Computed values

LaMn2GeC [Cmcm] / r2SCAN / maximum sphere-projected spin moment 2.88 μB / energy of the lowest competing magnetic order relative to the lowest altermagnetic order -129 meV per magnetic atom
BaAg2CuV2O8 [P-1], neutral vacancy on the vanadium sublattice, site 2i at 0.33 0.67 0.37, V-rich / r2SCAN / formation energy of the unrelaxed defect 15.48 eV / net moment change 3 μB
Mg2GaSbN4 [Pmn21] / r²SCAN+rVV10 / total magnetic moment per atom 0.00 μB per atom
Na4MgNp3N8 [R-3m] / r2SCAN / atomic volume 13.8 Å3/atom
Ba2Ca2Bi3 [C2/m] / r²SCAN+rVV10 / average volume of barium atoms by Bader partitioning 31.8 Å3 / average volume of calcium atoms by Bader partitioning 17.3 Å3 / average volume of bismuth atoms by Bader partitioning 61.0 Å3
Ti4GaC2Bi [P-6m2] / r2SCAN / shear elastic modulus 87.2 GPa / tensile modulus 215 GPa / negative ratio of transverse to axial strain 0.23 / theoretical density 6.96 g/cm³ / incompressibility K 134 GPa / elastic anisotropy index Aᵁ 0.05
YZrZn4 [Pmmm] / r2SCAN / atomic volume 18.3 Å3/atom
C5H5ClCuN2O3 [C2/c] / r²SCAN+rVV10 shifted to the HSE06 gap / n∞ 1.79 / ε∞ 3.22 / index of refraction at 589 nm 1.84 / long-wavelength birefringence 0.253 / Δn at 589 nm 0.280 / constringence 22
U2SbO2 [I4/mmm] / HSE06 / calculated band gap in one spin channel 1.18 eV
LaPdSb [P63/mmc] / r²SCAN+rVV10 / imaginary part of the interband dielectric function at 3 eV 14 / imaginary part of the interband dielectric function at 5 eV 8.7
La3AuAl3 [C2/m] / r2SCAN / atomic volume 26.9 Å3/atom
Ba2PdGa3 [Fmmm] / r2SCAN / electric field gradient (EFG) Vzz at palladium nuclei 10.3 ×10²¹ V/m² / (Vxx − Vyy)/Vzz at the Pd site 0.15 / Pd quadrupolar coupling constant CQ (absolute value) 165 MHz / highest Pd NQR frequency 49.1 MHz
TiPdSi [Pnma], electrons / r²SCAN+SOC (remark: The undoped crystal's own electrons and holes change the coefficient by 10 μV/K or more up to 10²⁰ per cm³ at 300 K, up to 10²¹ at 600 K and up to 10²¹ at 900 K, and the second set's often at heavier doping and lower temperature too. Those values, of which some even have their sign reversed, hang on the overlap, and on giving electrons and holes the same relaxation time. HSE06 gives these bands no gap) / S at carrier concentration 1e+18 cm⁻³ and T = 900 K 12 uV/K / S at carrier concentration 1e+19 cm⁻³ and T = 900 K 12 uV/K / S at carrier concentration 1e+20 cm⁻³ and T = 900 K 7 uV/K / S at carrier concentration 1e+21 cm⁻³ and T = 900 K -36 uV/K
Y2ZnS [Cmcm] / r2SCAN / partial DOS of Y 4d states at EF per eV and Y atom 0.88 / partial DOS of Zn 3d states at EF per eV and Zn atom 0.020 / partial DOS of S 3p states at EF per eV and S atom 0.051
FePt2Ni [P4/mmm] / r2SCAN (remark: without LO-TO splitting) / highest-frequency Γ mode without LO–TO splitting 230 cm⁻¹
KBiSe2 [R-3m] / r²SCAN+rVV10 / atomic volume 30.0 Å3/atom [experiment: volume = 30.22 Å³/atom (298 K, diffraction)]
Ag3Sn2Ge3P6 [I-43m], (211) facet, Ge2P2-terminated, with 2 Ag beneath / r2SCAN / vacuum work function 4.98 eV
CaAl2SiO6 [Cc] / r2SCAN / elastic constant C46 11.9 GPa
Li2RhF6 [P42/mnm] / HSE06 / ε∞ 2.58 / refr. index 1.60 / birefringence 0.035 / reflectance R (hν < Eg) 0.054 / electronic dipole polarizability 7.89 Å³ per formula unit
Na3Al(PO4)2 [C2/m] / r2SCAN / elastic constant C46 20.0 GPa
NaSmS2 [R-3m] / r2SCAN (remark: 4f levels left out) / ∂Eg/∂p -45.5 meV/GPa / calculated dE_g/d ln V 2.05 eV / calculated direct band gap deformation potential ∂Eg,dir/∂ln V 1.89 eV / incompressibility K 45.1 GPa
Zr3Rh2PdZn3 [P-62m] / r2SCAN / imaginary part of the interband dielectric function at 3 eV 15 / imaginary part of the interband dielectric function at 5 eV 8.8
HfNbSi [Ima2] / PBEsol / atomic volume 17.0 Å3/atom
Hf3TiCN3 [P4/mmm], on the lattice of Hf3ZrCN3 / r2SCAN / ⟨dNN⟩ 2.242 Å / mean distance between the titanium site and the 6 closest atoms 2.290 Å
K2U2O7 [P21/c] / r²SCAN+SOC / intrinsic S at T = 900 K (DOS scattering model) -271 uV/K
Y3Cu3Sb4 [I-43d], conduction electrons / r²SCAN+SOC (remark: The undoped crystal's own electrons and holes change the coefficient by 10 μV/K or more up to 10¹⁹ per cm³ at 600 K and up to 10¹⁹ at 900 K, and the second set's often at heavier doping and lower temperature too. Those values hang on the gap, and on giving electrons and holes the same relaxation time. r2SCAN usually makes a gap too narrow. HSE06 gives these bands a gap of 0.51 eV) / S at carrier concentration 1e+18 cm⁻³ and T = 300 K -385 uV/K / S at carrier concentration 1e+19 cm⁻³ and T = 300 K -198 uV/K / S at carrier concentration 1e+20 cm⁻³ and T = 300 K -64 uV/K / S at carrier concentration 1e+21 cm⁻³ and T = 300 K -31 uV/K
KAc2PaSe6 [R3] / r²SCAN+rVV10 / average Bader charge of K 0.80 e / average Bader charge of Ac 2.05 e / average Bader charge of Pa 2.20 e / average Bader charge of Se -1.18 e
MgPd6Cu5 [Immm] / r2SCAN / average interband contribution to Im(ε) in the 800–2500 nm range 23
RbBrF2 [P63/mmc] / PBEsol / formation energy per atom -1.86 eV atom⁻¹
Hf3Mn4Si4 [Immm] / r2SCAN / total magnetic moment per atom 0.00 μB per atom
cubic double perovskite Sr2AlNbO6 / r2SCAN / shear elastic modulus 117 GPa / tensile modulus 290 GPa / negative ratio of transverse to axial strain 0.24 / theoretical density 5.50 g/cm³ / incompressibility K 185 GPa / elastic anisotropy index Aᵁ 0.07
CuSnSbO6 [P42nm] / r2SCAN / calculated electronic band gap 0.96 eV